Simulation summary

* B2 Rh3 Sc1 in P6/mmm, #191, shear strain of +3% between the [0001] and [1-100] directions: PBEsol (remark: without LO-TO splitting) highest Γ-point phonon frequency 665 cm^-1
* Cl8 Pu2 V1 in C2/m, #12: r2SCAN+U+rVV10 exfoliation energy 12.0 meV Å⁻², exfoliation energy 50 meV atom⁻¹, monolayer IP 5.90 eV, electron affinity E$_{EA}$ of the free-standing monolayer 5.35 eV
* Ge1 Sn1 Te3 in P-31m, #162: rev-vdW-DF2 D$_{calc}$ 6.01 g/cm^3, energy above the convex hull of competing phases 34 meV atom⁻¹, total DOS at the Fermi energy 0.45 per eV per atom
* Br1 F1 I1 Rb3 in C2/m, #12: r2SCAN+rVV10 energy above hull (E$_{hull}$) 63 meV atom⁻¹, atomisation energy per atom 3.19 eV/atom, D$_{calc}$ 3.53 g/cm^3, SOC-corrected formation energy -2.137 eV/atom
* C$_{14}$H$_{16}$MgN$_2$O$_{12}$ in P-1, #2: r2SCAN+rVV10 nitrogen electric field gradient (V$_{zz}$) -2.80 ×10²¹ V/m², η$_Q$(N) 0.06, modulus of the nitrogen nuclear quadrupole coupling e²Qq/h 1.38 MHz, highest N NQR frequency 1.06 MHz, magnesium electric field gradient (V$_{zz}$) 0.84 ×10²¹ V/m², η$_Q$(Mg) 0.39
* brunogeierite (Fe$_2$GeO$_4$): r2SCAN largest site-resolved magnetic moment 3.48 μ_B, magnetic polarization J 1.27 T, FM stabilisation energy against the most favourable competing order 5 meV per magnetic atom; vs expt.: ordered moment 4.05 μB (for Fe, 1.8 K, neutron powder diffraction)
* CdZnSe2 in P-4m2: r2SCAN G-modulus 21 GPa, modulus of elasticity in tension 56 GPa
* In3 Ir1 La3 Si2 in P-62m, #189: r2SCAN La-5d N(E$_F$) per eV per La atom 0.46, La-4f N(E$_F$) per eV per La atom 0.047, Ir-5d N(E$_F$) per eV per Ir atom 0.15, In-5s N(E$_F$) per eV per In atom 0.008, In-5p N(E$_F$) per eV per In atom 0.14, Si-3p N(E$_F$) per eV per Si atom 0.068
* C11H9CuN2O6P in P-1: r2SCAN+rVV10 average Bader charge of N -1.31 e, average Bader charge of H 0.24 e, average Bader charge of Cu 1.22 e, average Bader charge of C 0.35 e, average Bader charge of P 3.88 e, average Bader charge of O -1.41 e
* B2 Lu1 Y1 in P-1, #2: WC (remark: doubtful: it includes the strain energy of another functional's geometry) heat of formation -0.43 eV/atom
* Al1 Au1 Fe2 in P4mm, #99: r2SCAN ε$_2$^inter(0.5 eV) 83, ε$_2$^inter(0.75 eV) 49, ε$_2$^inter(1 eV) 34, ε$_2$^inter(1.25 eV) 22, ε$_2$^inter(1.5 eV) 14, ε$_2$^inter(2 eV) 17
* BaAu2SiSe4 in I222: r2SCAN+rVV10 mean Ba on-site force constant 44 N/m, mean Au on-site force constant 103 N/m, mean Si on-site force constant 234 N/m, mean Se on-site force constant 133 N/m
* TlSn2Br5 in I4/mcm, (101) surface, ending in half a plane of Br over Br and Sn, from the bulk band edges: r2SCAN+rVV10 surface electron affinity χ 3.95 eV
* Ru6 Sb1 Sc5 in Immm, #71: r2SCAN antimony electric field gradient (V$_{zz}$) -1.83 ×10²¹ V/m², η$_Q$(Sb) 0.17, modulus of the antimony nuclear quadrupole coupling e²Qq/h 24.0 MHz, highest Sb NQR frequency 7.15 MHz
* Br1 Cl4 Pu1 Tl2 in R-3m, #166: r2SCAN+rVV10 energy above hull (E$_{hull}$) 59 meV atom⁻¹, atomisation energy per atom 3.66 eV/atom, D$_{calc}$ 5.94 g/cm^3
* O12 U1 Y6 in R-3, #148: r2SCAN, harmonic highest phonon frequency calculated with r2SCAN 730 cm^-1, r2SCAN frequency of the softest cell-doubling mode (imaginary shown as negative) 65 cm^-1, upper edge divided by lower edge of the lowest-frequency gap in the r2SCAN phonon spectrum (set to 1 without a gap) 1.08, harmonic ρc_v(298 K) from r2SCAN 2.359 MJ/(m³·K)
* Hf2 Ni1 P1 in P2$_1$/m, #11: r2SCAN number of electrons in occupied 5d states per Hf atom 3.2, occupied Hf 5d band centre relative to E$_F$ -2.44 eV, number of electrons in occupied 3d states per Ni atom 8.7, occupied Ni 3d band centre relative to E$_F$ -2.52 eV, number of electrons in occupied 3p states per P atom 3.8, occupied P 3p band centre relative to E$_F$ -4.62 eV
* HfNi5 in Cmmm: r2SCAN density of states within about 0.2 eV of the Fermi energy 1.003 states/eV per atom
* Fe1 Sc1 Zr2 in Imm2, #44: r2SCAN number of electrons in occupied 3d states per Sc atom 1.9, occupied Sc 3d band centre relative to E$_F$ -1.43 eV, number of electrons in occupied 4d states per Zr atom 3.2, occupied Zr 4d band centre relative to E$_F$ -1.65 eV, number of electrons in occupied 3d states per Fe atom 6.9, occupied Fe 3d band centre relative to E$_F$ -1.75 eV
* MgTi4GaN2 in P-6m2: r2SCAN ε$_2$^inter(3 eV) 12, ε$_2$^inter(5 eV) 11
* O13 P3 W2 in P2$_1$/c, #14: r2SCAN+U volume per atom 15.6 Å³ per atom
* Ca2 In3 Ir2 Mg1 in Cm, #8: r2SCAN free-carrier plasma frequency 3.88 eV, Fermi velocity v$_F$ (rms) 5.31 ×10⁵ m/s, interconnect figure of merit ρλ 18.9 ×10⁻¹⁶ Ω m², minimum plasma frequency 1.79 eV, largest principal plasma frequency 4.59 eV, figure of merit ρλ along the optimal transport axis 12.3 ×10⁻¹⁶ Ω m²
* Cd1 Sb2 Si1 (102) surface in I-42d, #122: r2SCAN+rVV10 surface formation energy 0.63 J/m²
* Cr2 Mn1 Se6 Sn1 in R3, #146: r2SCAN total magnetic moment per atom 1.10 μ_B/atom